DFT results

Task: estimate the r2SCAN result for Ga2RuIr (Fm-3m).
Answer: volume 13.6 Å³/atom

Task: estimate the r2SCAN result for Ti6Pd5Zn (Cmmm).
Answer: volume 15.4 Å³/atom

Task: estimate the HSE06 result for Pd3In (Immm).
Answer: volume 16.0 Å³/atom

Task: estimate the MACE-MPA-0 (machine-learned potential) result for HgZn3S4 (Cm) (at 1.5 GPa).
Answer: volume 21.4 Å³/atom

Task: estimate the r2SCAN result for Hf5ZrAl3 (P63/mcm).
Answer: volume 19.9 Å³/atom

Measurements on TaIr (Pmma) find a volume of 15.47 Å³/atom (diffraction).
Task: estimate the BEEF-vdW result for TaIr (Pnma).
Answer: volume 16.5 Å³/atom

Measurements on C17H22B10 (P-1) at ambient pressure find a volume of 9.63 Å³/atom (293 K, diffraction).
Q: What does optPBE-vdW give for C17H22B10 (P-1) (0.5 GPa)?
A: The volume is 9.0 Å³/atom.

Q: What does EAM (force field) give for Co2Pd2Cu (I4mm)?
A: The volume is 12.9 Å³/atom.

Task: estimate the EAM (force field) result for Fe5Co4 (I4/mmm).
Answer: volume 11.4 Å³/atom

Q: What does r2SCAN give for HfTiN2 (R-3m)?
A: The volume is 10.6 Å³/atom.

Task: estimate the r2SCAN result for Mn2NiPt6 (Fmmm).
Answer: volume 14.5 Å³/atom

When VO2 (P21/c) is measured, the volume is 9.84 Å³/atom (diffraction).
Q: What does r2SCAN+U give for VO2 (C2/m)?
A: The volume is 11.1 Å³/atom.